Simulation summary

Calculations on Tl₂Mg₃Cl₈ (space group C2/m) with r2SCAN + spin-orbit coupling yield a valence-band spin splitting of 0.00 meV, a linear spin-splitting coefficient for holes of 0.00 eV Å, a spin-splitting energy ΔE (CB) of 0.00 meV and a SOC-induced spin-splitting parameter α (conduction band) of 0.00 eV Å.

Calculations on BaAgAuSiTe₄ (space group C2) with r2SCAN and r2SCAN+rVV10 yield a highest polar longitudinal optical phonon frequency of 364 cm⁻¹.

With r²SCAN, we obtain for SrPd2Au10 (space group Fmmm) a small-sphere absorption in water over the 400–700 nm range of 22 μm²/μm³ and a small-sphere absorption in water over the 700–1350 nm range of 5.0 μm²/μm³.

With r²SCAN, we obtain for LaSbF₈ (space group P2₁/m) a valence-band hole effective mass at an angle of 2° to a of 14 m₀ and a b-axis hole mass mh,b of 17 m₀.

With r2SCAN+rVV10, we obtain for F-43m CdSe(110) on I-42d CuAlTe2(110) a reversible work per unit area to separate the interface into two free surfaces of 1.01 J/m², a shortest interatomic distance across the interface of 2.39 Å and an interfacial dipole shift of -0.08 eV.

With r²SCAN, we obtain for VNbP₂ (space group Pmc2₁) a bulk resistivity at room temperature of 88.4 μΩ cm.

Calculations on Hf_{Si} in amorphous hafnium-silicon-nitrogen-oxygen (18.2 at.% Hf, 18.2 at.% Si, 18.2 at.% N and 45.5 at.% O) (mean of the individual site values) with HSE (remark: this method failed its lab check in oxides; a learned potential made the glass; the carrier often lies away from the defect) yield an ε(0/+1) − Ev of 0.66 eV, an Ec − ε(0/+1) of 3.72 eV, an ε(−1/0) − Ev of 3.82 eV and an Ec − ε(−1/0) of 0.57 eV.

Calculations on negative charge carriers (e⁻) in Zn₃SeS₂ (space group Cc) with r2SCAN + spin-orbit coupling yield a peak thermoelectric power factor per relaxation time at 300 K of 1.7 ×10¹⁰ W/(m K² s), a peak thermoelectric power factor per relaxation time at 600 K of 4.6 ×10¹⁰ W/(m K² s) and a peak thermoelectric power factor per relaxation time at 900 K of 8.2 ×10¹⁰ W/(m K² s).

With r²SCAN, we obtain for Y₃MnAlS₇ (space group P6₃) (at 600 kelvin) a median MFP of heat-carrying phonons of 16 nm, a median vg of heat-carrying phonons of 2.8 km s⁻¹ and a median τph (heat carriers) of 4.8 ps.

With r²SCAN, we obtain for GeVO4 (space group Cmmm) a mass per unit volume of 5.44 g/cc, an E_hull (compound itself excluded from the hull) of 14 meV atom⁻¹ and a cohesion energy of 5.53 eV/atom.

With r²SCAN, we obtain for Na₆Nb₈O₁₅(PO₄)₅ (space group R32) an E_hull of 0.0 meV atom⁻¹, a cohesion energy of 5.93 eV/atom and a mass per unit volume of 3.82 g/cc.

Calculations on low-temperature monoclinic BaBiO₃ (space group P2₁/c) with r²SCAN yield a Ba RMS displacement per axis at 298 K of 0.102 Å, a Bi RMS displacement per axis at 298 K of 0.070 Å and an O RMS displacement per axis at 298 K of 0.128 Å.

As measured, unstrained MgGeO3 (Pbca) has a static permittivity of 6.8 (polycrystal, microwave dielectric measurement). Calculations on post-perovskite MgGeO₃ (space group Cmcm) ((100)-plane biaxial strain: +1%) with GGA-PBEsol yield a static dielectric constant κ of 25.8.

Calculations on Cs2RbTiBr6 (space group Pmmn) with r2SCAN+U+rVV10 shifted to the HSE06 gap yield a refractive index n (λ → ∞) of 1.74, an ε∞ of 3.03, a real refractive index (589 nm) of 1.78, an optical anisotropy Δn in the long-wavelength limit of 0.021, an optical anisotropy Δn (589 nm) of 0.026 and an E_onset (direct absorption, α = 1/μm) of 2.86 eV.

Calculations on C₁₈H₁₄F₄I₂N₂S₂ (space group P1̄) with r2SCAN+rVV10 yield a second-order elastic constant C45 of 2.0 GPa, a second-order elastic constant C46 of -0.5 GPa and a second-order elastic constant C56 of -0.4 GPa.

Calculations on Na₂Zn₃(SeO₃)₄ (space group C2/c) (at the r²SCAN equilibrium geometry) with G0W0 from HSE06 yield a computed band gap of 6.74 eV.

With r²SCAN, we obtain for AcRh₂Sn (space group R3̄m) an Ac-6d N(EF) per eV per Ac atom of 0.40, an Ac-5f N(EF) per eV per Ac atom of 0.087, a Rh-4d N(EF) per eV per Rh atom of 0.36, a Sn-5s N(EF) per eV per Sn atom of 0.020 and a Sn-5p N(EF) per eV per Sn atom of 0.40.

With r2SCAN+U, we obtain for FrZnNiF₆ (space group Imma) a TN of 49 K, a magnetic transition temperature (MFA) of 156 K, an asymptotic Curie temperature of -136 K, an energy span of the magnon dispersion of 85 meV, a highest magnon speed of 43 km s⁻¹ and a minimum magnon velocity v_min of 10 km s⁻¹.

With r²SCAN, we obtain for La₈CoRh₂ (space group C2/m) a shortest La–Co distance of 2.63 Å and a shortest La–Rh distance of 2.87 Å.

With r2SCAN+rVV10, we obtain for CrO₂F₂ (space group P2₁/c) a ΔHf of -2.02 eV/atom.

With r²SCAN, we obtain for Y₄Ru₃Pt (space group P4/mmm) a N(EF) of 0.48 per eV per atom.

With HSE, we obtain for Au(001)/GaAs(001) interface with O on the As site (1.56×10¹⁴ atoms/cm²) (remark: a coarse k-mesh; an idealized interface; the same calculation in r2SCAN failed its lab check on Si and Ge) an n-SBH shift relative to the undoped interface of -0.28 eV.

With HSE, we obtain for a (101̄0) slab of CaVGe₃ (space group P6₃/mmc) (film thickness 15.9 Å) a computed band gap of 0.00 eV.

Calculations on RhIr₂ (space group Immm) with r²SCAN yield a bulk modulus K of 349 GPa.

Calculations on CsLa(CO₃)₂ (space group C2/c) with r²SCAN yield a mean Bader basin volume V_Bader of Cs of 34.3 Å³, a mean Bader basin volume V_Bader of La of 18.7 Å³, a mean Bader basin volume V_Bader of C of 3.2 Å³ and a mean Bader basin volume V_Bader of O of 16.4 Å³.

With MACE-MPA-0 (machine-learned potential), we obtain for Cr₅Fe₃ (space group Cmmm) a wavenumber of the lowest-lying optical phonon at the Brillouin zone centre (negative if imaginary) of 136.8 cm⁻¹.

With r²SCAN, we obtain for Nb₂SbAu₉ (space group P3̄m1) (remark: doubtful: a missing or small moment may come from starting with too little spin, or none) a wavenumber of the lowest-lying optical phonon at the Brillouin zone centre (negative if imaginary) of -26.56 cm⁻¹.

Calculations on the (0001) surface of Hf2Os3Al (space group R-3m) with r²SCAN yield a workfunction of 3.84 eV.

Calculations on FeAlGe (space group P4/nmm) with GGA-PBEsol yield a D(E) averaged from about 0.4 eV below to about 0.4 eV above EF of 0.660 states/eV per atom.

With r2SCAN+U shifted to the HSE06 gap, we obtain for Zn₂Mn₉O₁₃ (space group P1̄) a n(589 nm) at 50° from c of 1.64, a principal refractive index at 589 nm (35° from a) of 2.13 and a n(589 nm) at 46° from c of 2.29.

With HSE, we obtain for wurtz-stannite MnCu₂SiS₄ a computed band gap of 2.52 eV.

Calculations on KSrFeAmO6 (space group F-43m) with r2SCAN+U yield a valence band effective density of states Nv at 300 K of 7.2e+20 cm⁻³, an energy separation to the next valence band of the same spin of 0.00 eV and an absolute energy difference between the majority- and minority-spin VBMs of 0.49 eV.